With r²SCAN, we obtain for Ti4MnRh (space group P4/mmm) a ΔE_f of -0.33 eV/atom.
Calculations on barytocalcite BaCa(CO3)2 with r²SCAN yield an ε_inf of 2.73, a phonon contribution to the static permittivity of 5.64, a n of 1.65, a birefringence of 0.161, a below-gap reflectance of 0.061 and an electronic polarisability of 11.7 Å³ per formula unit. Measurements on BaCa(CO3)2 (P21/m) find a refractive index of 1.684 (at 589 nm, middle principal value, mineralogical optical data).
Calculations on the HgIn(01-12)/OsP2(010) contact with r2SCAN+rVV10 with HSE06 band edges (remark: this method failed a lab check: a barrier's change between two metals on one substrate) yield an E_c − E_F at the interface of 0.12 eV and an E_F − E_v at the interface of 1.26 eV.
Calculations on the SrMg2N2(10-11)/hexagonal CdSe(11-20) heterojunction with r2SCAN+rVV10 with HSE06 band edges yield a valence band step from CdSe to SrMg2N2 of 0.40 eV and a conduction band step from CdSe to SrMg2N2 of 1.88 eV.
With r2SCAN+rVV10, we obtain for C6H6NO6P (space group P21) an elastic constant C46 of -0.3 GPa.
Calculations on the hydrogen interstitial (H_i) in Cu2MgGeTe4 (space group I-42m) with r2SCAN+rVV10 with HSE06 band edges yield an E(−/+) - E_VBM of 0.51 eV and an E_CBM - E(−/+) of 0.37 eV.
Calculations on Ca3Mg3Al4C4O4 (space group R-3m) with HSE yield a cell volume per atom of 12.0 A^3/atom.
Calculations on SrAl2P2 (space group P63/mmc) with r2SCAN shifted to the HSE06 gap yield a calculated absorption threshold measured from the band-gap energy of 1.39 eV, a photon energy hν at the 10 per micron onset of direct absorption of 2.35 eV, an optical absorption coefficient for vertical transitions at a wavelength of 589 nm of 1.6 per μm and a theoretical maximum power conversion efficiency of a 0.5 μm thick solar cell from direct absorption of 4.4 %.
With r2SCAN+rVV10, we obtain for CaCeCuSe3 (space group Cmcm) a density-of-states mass of conduction electrons of 1.3 m_e, an effective density of states for electrons at T = 300 K of 3.7e+19 per cm³, an energy offset of the next same-spin conduction band of 0.12 eV, a hole DOS mass m_dh of 32 m_e, a VB effective density of states at 300 K of 4.5e+21 per cm³ and a spacing between the uppermost valence band and the next one of like spin of 0.00 eV.
With r²SCAN, we obtain for SrBi2O4 (space group I41) a CBM effective mass of 0.88 m_e.
With HSEsol, we obtain for MgCd3Zr4Zn4 (space group I4mm) a cell volume per atom of 19.0 A^3/atom.
Calculations on the (221) surface of BeSnAsP (space group Cc) with r2SCAN+rVV10 yield a specific surface energy of 1.08 J/m².
Calculations on ZnPbAs2 (space group R3m) with r²SCAN (remark: metallic, and in good metals electrons carry most of the heat; the lattice part leaves out scattering by electrons, so may be too high) yield a lowest optical phonon frequency at Γ (imaginary shown as negative) of 38.66 cm⁻¹, a lattice thermal conductivity (κ_xx + κ_yy + κ_zz)/3 at 300 K of 11.72 W m⁻¹ K⁻¹, an in-plane (⊥ c) lattice thermal conductivity at 300 K of 13.92 W m⁻¹ K⁻¹ and an isotopically pure lattice thermal conductivity κ_pure at 300 K, averaged over x, y and z of 11.85 W m⁻¹ K⁻¹.
With r2SCAN+rVV10, we obtain for Ba3TeO4Br2 (space group Amm2) a bromine 4p occupation number per atom of 5.8, a VBM-referenced center of mass of the occupied Br 4p partial DOS of -2.17 eV, an oxygen 2p occupation number per atom of 5.2 and a VBM-referenced center of mass of the occupied O 2p partial DOS of -1.82 eV.
With r²SCAN, we obtain for Ti2Zn (space group Cmcm) a real part of the dielectric function at 633 nm of 0.43 and an imaginary dielectric function ε_2(633 nm) of 24.
Calculations on C10H18BrNO4S (space group P21) with r2SCAN+rVV10 yield a first-neighbor distance r(H–N) of 1.03 Å, a first-neighbor distance r(C–H) of 1.09 Å, a first-neighbor distance r(C–O) of 1.21 Å, a first-neighbor distance r(O–S) of 1.46 Å, a C–C nearest-neighbor distance of 1.50 Å and a first-neighbor distance r(C–Br) of 1.96 Å.